{"compound": "germanous oxide", "space_group": "Imm2", "method": "r²SCAN+rVV10", "energy above the hull (EAH) [meV per atom]": 265, "crystal binding energy relative to isolated atoms [eV per atom]": 4.62, "ρ [g/cm³]": 3.71}
{"compound": "Ca3 N6 W2", "space_group": "I4/mmm", "system": "holes", "method": "r²SCAN+SOC", "remark": "The undoped crystal's own electrons and holes change the coefficient by 10 μV/K or more up to 10²¹ per cm³ at 300 K, up to 10²¹ at 600 K and up to 10²¹ at 900 K, and the second set's often at heavier doping and lower temperature too. Those values hang on the overlap, and on giving electrons and holes the same relaxation time. r2SCAN can close a real gap. HSE06 gives these bands no gap", "maximum power factor per unit relaxation time (PF/τ) at 600 K [×10¹⁰ W/(m K² s)]": 0.61, "maximum power factor per unit relaxation time (PF/τ) at 900 K [×10¹⁰ W/(m K² s)]": 1.0}
{"compound": "mercuric tungstate", "space_group": "C2/c", "method": "r2SCAN", "net magnetic moment μ [μ_B/atom]": 0.0}
{"compound": "H2 K1 Se2 Tl1", "space_group": "I4/m", "method": "r2SCAN", "electron DOS mass m_de [m_e]": 0.27, "conduction band effective density of states N_c at 300 K [cm^-3]": 3.6e+18, "CB1–CB2 separation [eV]": 0.64, "hole effective mass m_p* [m_e]": 0.85, "valence band DOS mass [m_e]": 0.87, "valence band effective density of states N_v at 300 K [cm^-3]": 2e+19}
{"compound": "Cd1 Te3 Zn2", "space_group": "Cc", "system": "N_Te defect, site 4a at 0.11 0.42 0.37, in the growth that favours it most", "method": "r²SCAN+rVV10 with HSE06 band edges", "defect formation enthalpy with the Fermi energy at midgap [eV]": 2.00}
{"compound": "F6 V1 Y1", "space_group": "Fm-3m", "method": "r²SCAN+U", "remark": "has imaginary modes", "phonon ω_min (imaginary modes negative) [1/cm]": -23, "upper limit of the phonon spectrum [1/cm]": 655, "highest longitudinal-optic mode frequency at the Brillouin zone centre [1/cm]": 649}
{"compound": "Au1 Pd5 Sc2", "space_group": "Pbam", "method": "r2SCAN", "Sc 3d projected DOS at the Fermi level (states/eV per Sc atom)": 0.31, "Pd 4d projected DOS at the Fermi level (states/eV per Pd atom)": 0.050, "Au 5d projected DOS at the Fermi level (states/eV per Au atom)": 0.017}
{"compound": "Cl1 O4 S1 Tl1 Zn1", "space_group": "P21/c", "method": "r2SCAN", "√⟨u²⟩ per Cartesian component for Tl at 298 K [Å]": 0.192, "√⟨u²⟩ per Cartesian component for Zn at 298 K [Å]": 0.136, "√⟨u²⟩ per Cartesian component for S at 298 K [Å]": 0.125, "√⟨u²⟩ per Cartesian component for Cl at 298 K [Å]": 0.169, "√⟨u²⟩ per Cartesian component for O at 298 K [Å]": 0.173}
{"compound": "Au1 Cl6 Hg1 K2", "space_group": "C2/m", "method": "r²SCAN+rVV10", "average spin moment per Au atom including induced moments [μB]": 1}
{"compound": "α-gallium mononitride", "system": "Al_Ga–Si_Ga center", "method": "HSE06", "remark": "shallow levels aren't counted", "only stable defect charge [e]": 1}
{"compound": "LaMoPO", "space_group": "P4/nmm", "method": "r2SCAN", "La 5d projected DOS at the Fermi level (states/eV per La atom)": 0.041, "La 4f projected DOS at the Fermi level (states/eV per La atom)": 0.019, "Mo 4d projected DOS at the Fermi level (states/eV per Mo atom)": 1.00, "P 3p projected DOS at the Fermi level (states/eV per P atom)": 0.090, "O 2p projected DOS at the Fermi level (states/eV per O atom)": 0.012}
{"compound": "Au1 H6 Rb2 Tl1", "space_group": "Fm-3m", "method": "PET-MAD-S 1.6 (machine-learned potential)", "lowest q = 0 optical phonon frequency ν_opt (minus sign if imaginary) [1/cm]": 80.70}
{"compound": "monoclinic gallia", "system": "Cl_O–H_i center", "method": "r2SCAN", "(+2/0) charge transition level above the VBM [eV]": 3.21}
{"compound": "MAX-phase Ta2GaC", "system": "at 600 K", "method": "r2SCAN", "third-order anharmonic force in classically sampled thermal configurations as a percent of the harmonic force": 18, "percentage contribution of four-phonon processes to the scattering of heat-carrying phonons": 14, "Wigner coherence term as a percentage of total κ_L": 2}
{"compound": "Ga1 O3 Si1", "space_group": "P1", "method": "r2SCAN", "ΔE_f [eV per atom]": -2.5}
{"compound": "Al1 B2 N3", "space_group": "P3m1", "system": "+0.5% uniaxial strain along [11-20]", "method": "optPBE-vdW", "volume per atom [A^3/atom]": 8}
{"compound": "Ca2 O8 V3", "space_group": "P63", "method": "r²SCAN+U", "phonon free energy F_ph(50 K) [meV per atom]": 68, "phonon free energy F_ph(100 K) [meV per atom]": 67, "phonon free energy F_ph(200 K) [meV per atom]": 59, "phonon free energy F_ph(298 K) [meV per atom]": 44, "phonon free energy F_ph(600 K) [meV per atom]": -38, "phonon free energy F_ph(1000 K) [meV per atom]": -202}
{"compound": "Ca4HfN4", "space_group": "P-1", "method": "r2SCAN", "C44 [GPa]": 31.8, "C55 [GPa]": 41.5, "C66 [GPa]": 50.9, "C14 [GPa]": -5.5, "C15 [GPa]": -10.8, "C16 [GPa]": -4.6}
{"compound": "C49-titanium disilicide", "system": "+2% biaxial strain in the (100) plane", "method": "PBEsol", "lowest q = 0 optical phonon frequency ν_opt (minus sign if imaginary) [1/cm]": 193.3}
{"compound": "ordered Mg0.8Hg0.2S", "space_group": "R3m", "method": "r2SCAN", "shear modulus G [GPa]": 19.3, "Young modulus [GPa]": 52.2, "Poisson's ratio ν": 0.35, "ρ [g/cm³]": 3.26, "bulk modulus B [GPa]": 59.4, "universal elastic anisotropy index": 1.3}
{"compound": "O5 Ti2 V1", "space_group": "C2/c", "method": "r²SCAN+U", "effective mass m_n* for electrons 10° away from the c axis [m_e]": 1.2, "m_e*[010] [m_e]": 1.7, "electron mass in a direction 10° away from the perpendicular to the b–c plane [m_e]": 3.1}
{"compound": "Ga2 Ni1 Zr6", "space_group": "P-62m", "system": "(10-10) face, top layer Zr, then Ga", "method": "r2SCAN", "E_surf [J/m2]": 1.8}
{"compound": "ordered Mg0.5Zn0.5Se", "space_group": "Pmc21", "method": "r²SCAN+rVV10 and r²SCAN", "maximum thickness-shear electromechanical coupling coefficient k² [%]": 1.9, "largest thin-film piezoelectric coefficient e_31,f [C/m²]": 0.26, "max. energy harvesting FoM [GPa]": 1.0}
{"compound": "Fm-3m aluminum(111)/R-3 ZnPtF6(01-12) Schottky contact", "method": "r²SCAN+rVV10 with HSE06 band edges", "remark": "this method failed a lab check: a barrier's change between two metals on one substrate", "φ_Bn [eV]": 0.565, "φ_Bp [eV]": 3.70}
{"compound": "TiInBi", "space_group": "Fddd", "method": "r2SCAN", "net magnetic moment μ [μ_B/atom]": 0.0}
{"compound": "Ca1 Cu1 O3 Sr1", "space_group": "C2/m", "method": "r2SCAN", "ΔE to next VB (same spin) [eV]": 0.03}
{"compound": "As1 Ga1 Sr1", "space_group": "Pnma", "system": "mobile electrons", "method": "r²SCAN+SOC", "remark": "The undoped crystal's own electrons and holes change the coefficient by 10 μV/K or more up to 10²⁰ per cm³ at 300 K, up to 10²⁰ at 600 K and up to 10²⁰ at 900 K, and the second set's often at heavier doping and lower temperature too. Those values, of which some even have their sign reversed, hang on the overlap, and on giving electrons and holes the same relaxation time. r2SCAN can close a real gap. HSE06 gives these bands no gap", "maximum power factor per unit relaxation time (PF/τ) at 300 K [×10¹⁰ W/(m K² s)]": 11, "maximum power factor per unit relaxation time (PF/τ) at 600 K [×10¹⁰ W/(m K² s)]": 32, "maximum power factor per unit relaxation time (PF/τ) at 900 K [×10¹⁰ W/(m K² s)]": 52}
{"compound": "As1 O5 Pb1 Sc1", "space_group": "C2/c", "method": "r2SCAN", "electron effective mass m* [m_e]": 1.20}
{"compound": "Fe1 Nb5", "space_group": "C2/m", "method": "r2SCAN", "ρ [g/cm³]": 8.499, "nearest-neighbor distance averaged over all atoms [Å]": 2.758, "lattice parameter a [Å]": 10.29, "b-axis length [Å]": 3.267, "length of lattice vector c [Å]": 6.376, "angle β between the conventional lattice vectors a and c [degrees]": 108.5}
{"compound": "GdMnB4", "space_group": "Pbam", "method": "r2SCAN", "bulk modulus B_0 [GPa]": 191}
{"compound": "T2-molybdenum borosilicide", "method": "r2SCAN", "remark": "metallic, and in good metals electrons carry most of the heat", "K/G": 1.84, "longitudinal acoustic velocity [km/s]": 7.50, "S-wave velocity V_S [km/s]": 4.21, "mean acoustic wave velocity [km/s]": 4.69, "Debye temperature (Θ_D) [K]": 600, "κ_ph,min [W m⁻¹ K⁻¹]": 1.6, "measured": "Debye temperature 515 K (polycrystal, calorimetric, relaxation calorimetry)"}
{"compound": "Ag1 F4 Ni1", "space_group": "P21/c", "method": "r²SCAN+U", "effective mass of holes in the b direction [m_e]": 2.3, "hole effective mass at 20° from the normal to the bc plane [m_e]": 2.5, "effective hole mass along a direction tilted 20° from the c axis [m_e]": 2.6}